First-principles data

Formula & Symmetry & Case & Method & Result & lab value \\
\hline
SrCa$_2$Cl$_6$ & P$\bar{3}$1m, No. 162 & - & r2SCAN+rVV10 & energy above hull 31 meV/atom; cohesive energy 4.40 eV/atom; density 2.43 g/cm³ & - \\
K$_4$BiIn$_3$O$_8$ & R$\bar{3}$m, No. 166 & - & r2SCAN meta-GGA & electrons per atom (filled shells, K 3p) 5.9; band centre from the valence band top (filled shells, K 3p) -13.65 eV; electrons per atom (filled shells, Bi 6s) 1.7; band centre from the valence band top (filled shells, Bi 6s) -8.51 eV; electrons per atom (filled shells, Bi 6p) 1.4; band centre from the valence band top (filled shells, Bi 6p) -4.12 eV & - \\
TaNbSi & Fmmm, No. 69 & - & r2SCAN meta-GGA & bulk modulus 215 GPa & - \\
Co$_2$TeO$_3$ & C2/c, No. 15 & - & r2SCAN+U & bulk modulus 50 GPa & - \\
L21 Ni$_2$TiGa & - & - & HSE06+D3 & energy of formation -0.65 eV/atom & formation enthalpy = -170 kJ/mol, or -0.441 eV per atom (by high-temperature direct reaction calorimetry) \\
PdPt2Pb2 & R-3m & - & MS1 & volume 20.6 Å³/atom & - \\
MgGeAs$_2$(101) (I$\bar{4}$2d) on an AgAlSe$_2$(101) (I$\bar{4}$2d) substrate, fit 3 & - & - & r2SCAN+rVV10 & work of separation 0.84 J/m²; shortest distance across 2.49 Å; interface dipole -0.83 eV & - \\
Sc$_4$IrPd$_2$ & R$\bar{3}$m, No. 166 & - & r2SCAN meta-GGA & mean Bader charge (Sc) 1.55 e; mean Bader charge (Ir) -2.12 e; mean Bader charge (Pd) -2.03 e & - \\
PdTe$_2$Se$_3$ & Pm, No. 6 & - & HISS+SOC & volume 25.2 Å³/atom & - \\
MnTa3(PO4)6 & P1 & - & r2SCAN+U & bulk over shear modulus 2.32; longitudinal sound speed 4.91 km/s; transverse sound speed 2.57 km/s; mean sound speed 2.88 km/s; Debye temperature 355 K; minimum lattice thermal conductivity 0.96 W/(m K) & - \\
Na2BaIn4Bi2Sb2 & R-3m & - & r2SCAN+rVV10 & energy of formation -0.43 eV/atom & - \\
Rb2NbF4 & I4/mmm & on the lattice of Cs2NbF4 & DFT-LDA & density of states within about 0.2 eV of the Fermi level 0.751 states/eV per atom & - \\
LiBa$_4$Bi$_3$O$_{12}$ & Im$\bar{3}$m, No. 229 & - & r2SCAN meta-GGA & electrons per atom (filled shells, Ba 5p) 5.9; band centre from the valence band top (filled shells, Ba 5p) -10.56 eV; electrons per atom (filled shells, Bi 6s) 0.9; band centre from the valence band top (filled shells, Bi 6s) -8.51 eV; electrons per atom (filled shells, Bi 6p) 1.1; band centre from the valence band top (filled shells, Bi 6p) -3.80 eV & - \\
SbCl$_3$ & Pnma, No. 62 & - & r2SCAN+rVV10 & bulk over shear modulus 1.51; longitudinal sound speed 2.48 km/s; transverse sound speed 1.47 km/s; mean sound speed 1.63 km/s; Debye temperature 159 K; minimum lattice thermal conductivity 0.32 W/(m K) & - \\
V$_{11}$Mn$_8$Al$_5$ & C2/m, No. 12 & - & GGA-PBEsol & bulk modulus 185 GPa & - \\
C$_{12}$H$_{17}$NO$_3$S & P$\bar{1}$, No. 2 & - & r2SCAN+rVV10 & elastic constant (C44) 7.4 GPa; elastic constant (C55) 7.0 GPa; elastic constant (C66) 5.1 GPa; elastic constant (C14) 0.5 GPa; elastic constant (C15) 3.5 GPa; elastic constant (C16) 1.5 GPa & - \\